DFT results

RbCd4P2As in R-3m, +0.5% biaxial strain in the (0001) plane | BEEF-vdW | volume: 27.5 Å³ per atom
In(101)/Cu3NbSe4(110) junction | r²SCAN+rVV10 (remark: this method failed a lab check: work of separation) | work of separation W_sep: 0.780 J m⁻²
Y5Ru3 in I4/mcm | r2SCAN | shortest Ru–Ru bond length: 2.44 Å | minimum Y–Ru interatomic distance: 2.89 Å
Fe2NiGa in P4/mmm | r²SCAN+SOC | μ₀M_spin: 1.37 T [measured: Fe2NiGa (inverse Heusler, Hg2CuTi type, F-43m): saturation moment per atom 1.222 μB (SQUID magnetometry)]